{"formula": "Ag₂GeMgSe₄", "sg": "I4̄", "case": "-0.8% strain applied along the [100] axis", "xc": "HSE06 hybrid DFT", "calculated smallest direct gap [eV]": 1.602, "strain energy per atom [meV/atom]": 0.150, "uniaxial stress (tension positive) [GPa]": -0.230}
{"formula": "cristobalite-like germanium(IV) selenide", "sg": "I4̄2d", "case": "absolute temperature 300 K", "xc": "r2SCAN+rVV10", "50% thermal conductivity accumulation frequency [cm^-1]": 40, "90% thermal conductivity accumulation frequency [cm^-1]": 99}
{"formula": "K₂Mn(SeO₄)₂·2H₂O", "sg": "P1̄", "xc": "r2SCAN+U and HSE06", "high-frequency dielectric constant": 2.48, "ionic contribution to the dielectric constant": 3.80, "real part of the refractive index": 1.57, "birefringence Δn": 0.087, "reflectivity below the band gap": 0.050, "electronic polarizability [Å³ per formula unit]": 19.2}
{"formula": "ordered MgSiAs₀.₅P₁.₅(201) surface", "sg": "C2", "xc": "r2SCAN meta-GGA", "specific surface energy [J/m2]": 0.9}
{"formula": "CoC₆O₂N₆H₈", "sg": "C2/m", "xc": "r2SCAN+rVV10 and HSE06", "strongest IR peak position [cm^-1]": 3308, "intensity of the strongest IR band [km/mol]": 4407, "ΣI_IR [km/mol]": 11709, "max. polar LO freq. [cm^-1]": 3367}
{"formula": "Ga₃V₁₂Zn", "sg": "Pmmm", "xc": "r2SCAN meta-GGA", "Drude plasma energy ħΩ_p [eV]": 2.80, "vF,rms [×10⁵ m/s]": 2.01, "resistivity–mean free path product (ρλ) [×10⁻¹⁶ Ω m²]": 13.9, "lowest plasma frequency ωp [eV]": 2.74, "highest plasma frequency ωp in any direction [eV]": 2.89, "resistivity × MFP along the best axis [×10⁻¹⁶ Ω m²]": 13.6}
{"formula": "NiO₆Sr₄", "sg": "R3̄c", "case": "absolute temperature 600 K", "xc": "r2SCAN+U", "κ_lat [W/(m·K)]": 2.3, "lattice contribution to thermal conductivity in the isotopically pure limit [W/(m·K)]": 2.3, "lattice thermal conductivity at a crystallite size of 100 nm [W/(m·K)]": 2.0, "lattice contribution to the thermal diffusivity [mm²/s]": 0.84, "constant-volume heat capacity [MJ/(m³ K)]": 2.77, "heat-capacity-weighted anharmonic phonon linewidth as a percentage of frequency": 3.9}
{"formula": "NaLi2AcP2", "sg": "P-3m1", "case": "neutral H interstitial, 54-atom cell", "xc": "M05", "remark": "doubtful", "cell spin magnetic moment [μB]": 1}
{"formula": "beta-divanadium pentoxide", "xc": "HSE06 hybrid DFT", "calculated minimum direct band gap [eV]": 3.21, "calculated SOC-corrected band gap [eV]": 2.89, "experimental value": "V2O5 (Pmmn): smallest direct gap 2.3 eV (powder, diffuse reflectance); V2O5 (orthorhombic layered (Pmmn)): optical gap 2.38 eV (optical reflectance)"}
{"formula": "pyrite-type NiS2", "sg": "Pa-3", "xc": "r2SCAN meta-GGA", "average phonon frequency of the Ni atoms [cm^-1]": 170, "average phonon frequency of the S atoms [cm^-1]": 288}
{"formula": "BiF₅Mg", "sg": "C2/c", "xc": "r2SCAN meta-GGA", "shear modulus of elasticity [GPa]": 28.9, "Young's modulus E [GPa]": 77.0, "transverse contraction ratio": 0.33, "theoretical density [g/cm3]": 5.19, "bulk modulus B [GPa]": 75.6, "universal anisotropy": 4.4}
{"formula": "RhSc₃", "sg": "Immm", "xc": "r2SCAN meta-GGA", "imaginary dielectric function ε2 (interband only) at 3 eV": 10, "imaginary dielectric function ε2 (interband only) at 5 eV": 7.6}